Computed values

r2SCAN+rVV10 gives body-centered cubic Ta (110)/SiO2 (110) [I-42d], lattice match 4 a shortest film–substrate distance of 1.94 angstrom.
r2SCAN+SOC predicts that MgRuGa (Cmcm) has a density of electronic states g(E) within roughly 0.2 eV on either side of the Fermi level of 0.424 states/eV per atom.
DFT (PBEsol) predicts that Ce2FeO4 (#139) has a mean atomic volume of 12.3 Å^3/atom.
r2SCAN+rVV10 gives TaN (11-20) [P-62m]/cubic TiN (100) a shortest film–substrate distance of 2.04 angstrom.
DFT (r2SCAN) predicts that Zr2CrRh (#123) has a mean atomic volume of 17.5 Å^3/atom.
r2SCAN+SOC gives electrons in Zr2TiNi3PdAs4 (Pm) (remark: The undoped crystal's own electrons and holes change the coefficient by 10 μV/K or more up to 10²¹ per cm³ at 300 K, up to 10²¹ at 600 K and up to 10²¹ at 900 K, and the second set's often at heavier doping and lower temperature too. Those values hang on the overlap, and on giving electrons and holes the same relaxation time. r2SCAN can close a real gap. HSE06 gives these bands no gap) a thermopower S with 1e+18 carriers/cm³ at room temperature of -4 μV/K, a thermopower S with 1e+19 carriers/cm³ at room temperature of -4 μV/K, a thermopower S with 1e+20 carriers/cm³ at room temperature of -12 μV/K and a thermopower S with 1e+21 carriers/cm³ at room temperature of -60 μV/K.
r2SCAN+rVV10 predicts that Ca2As2Te (I4/mmm) has a magnitude of the As quadrupole coupling constant of 256 MHz, a highest zero-field quadrupole resonance frequency of the As nuclei of 128 MHz, a Te-site Vzz of 4.24 ×10²¹ V/m² and a Te-site field-gradient asymmetry parameter of 0.00.
r2SCAN+D3(BJ)+SOC predicts that HfVS4 (C2/m) has a density of electronic states g(E) within roughly 0.2 eV on either side of the Fermi level of 0.328 states/eV per atom, a largest local spin magnetic moment μ_spin of 1.240 μB and a largest magnitude of the atomic orbital moment μL of 0.017 μB.
DFT (r2SCAN) gives ScIn28Ga3O48 (P-1) a theoretical density of 6.90 g cm⁻³, an energy relative to competing phases of 18 meV/atom and an E_coh of 4.62 eV per atom.
DFT (LDA) gives Ba3Bi2 (#164) a calculated energy band gap of 0.00 eV.
DFT (r2SCAN) gives ordered Zr2In0.5Ga0.5N (#187) an Im ε_inter at ħω = 0.5 eV of 34, an Im ε_inter at ħω = 0.75 eV of 29, an Im ε_inter at ħω = 1 eV of 29, an Im ε_inter at ħω = 1.25 eV of 29, an Im ε_inter at ħω = 1.5 eV of 22 and an Im ε_inter at ħω = 2 eV of 23.
DFT (r2SCAN) predicts that MgAgZn (#74) has an elastic shear modulus of 47.3 GPa, a Young's modulus E of 119 GPa, a negative ratio of transverse to axial strain of 0.26, a theoretical density of 6.29 g cm⁻³, a bulk modulus −V(∂P/∂V) of 81.9 GPa and a universal elastic anisotropy (AU) of 0.15.
DFT (r2SCAN) predicts that Ti2Mn3Fe (#194) has a maximum ρλ over the transport axes of 30.2 ×10⁻¹⁶ Ω m².
DFT (PBEsol) gives HfAg5 (#123) a (ρλ)_ab of 9.140 10⁻¹⁶ Ω m², an out-of-plane (c-axis) ρλ product of 13.89 10⁻¹⁶ Ω m², a Poisson's ratio (Voigt–Reuss–Hill average) of 0.383, a longitudinal sound velocity vl (polycrystalline) of 3.709 km s⁻¹, a polycrystalline transverse sound velocity of 1.618 km s⁻¹ and a θD^el of 210.2 K.
PBEsol, harmonic, on the crystal relaxed again in that gives EuPd2Si2 (#139) (remark: without LO-TO splitting) a highest phonon wavenumber at q = 0 (without LO–TO splitting) of 378 cm⁻¹. Experimentally, it has a highest zone-centre phonon of 339 cm⁻¹ (tetragonal ThCr2Si2-type, single crystal, 300 K, Raman scattering).
r2SCAN+D3(BJ)-ATM predicts that a (110)-oriented surface of Y4AgZn (#123) (film 7.5 angstroms in thickness) has a work function of 3.02 eV.
r2SCAN+U gives BaSr2Cu3O6 (#123) a Ba 5p PDOS per atom integrated over occupied states of 5.9, an occupied Ba 5p band center relative to the Fermi level of -10.88 eV, a Cu 3d PDOS per atom integrated over occupied states of 9.3, an occupied Cu 3d band center relative to the Fermi level of -3.27 eV, an O 2p PDOS per atom integrated over occupied states of 5.2 and an occupied O 2p band center relative to the Fermi level of -2.20 eV.
r2SCAN+rVV10 shifted to the HSE06 gap predicts that Cs2CeHoSe4 (#164) has a n(0) of 2.09, an ε∞ of 4.35, an index of refraction at 589 nm of 2.15, an optical anisotropy Δn in the long-wavelength limit of 0.059, a birefringence at a wavelength of 589 nm of 0.073 and a constringence of 22.
DFT (r2SCAN) gives Y3CuSiSe7 (P63) a frequency of the highest phonon mode of 454 cm⁻¹, a highest LO phonon frequency at Γ of 450 cm⁻¹, a first moment of the normalized phonon density of states of 160 cm⁻¹, a Debye temperature from the first moment of the phonon density of states of 307 K, a maximum phonon gap of 159 cm⁻¹ and a ZPE of 29.7 meV/atom.
r2SCAN+rVV10 predicts that Rb3La3PaSe8 (R-3m) has a Pa 5f PDOS per atom integrated over occupied states of 1.8, a centroid of the occupied Pa 5f PDOS (E_VBM = 0) of -0.99 eV, a Se 4p PDOS per atom integrated over occupied states of 4.7 and a centroid of the occupied Se 4p PDOS (E_VBM = 0) of -2.84 eV.
r2SCAN+rVV10 predicts that Ga2S3 (#109) has an E_hull of 31 meV/atom, an E_coh of 3.84 eV per atom and a theoretical density of 3.28 g cm⁻³. In the lab, Ga2S3 (Cc) shows a cohesive energy of 3.92 eV per atom (heats of formation). In the lab, Ga2S3 (α) shows a density of 3.65 g/cm³.
DFT (r2SCAN) gives Rb2HgF5 (C2/c) a ΔE to next VB (same spin) of 0.22 eV.
r2SCAN+rVV10 predicts that orthorhombic PtSi (100)/monoclinic As2Te3 (001) has a shortest film–substrate distance of 2.39 angstrom and a dipole potential step across the interface of 0.64 eV.
DFT (r2SCAN) predicts that a sheet of CuCl2 (+2.4% uniaxial strain in its plane, at right angles to a shortest lattice vector) has an E_vac − E_VBM of 7.10 eV.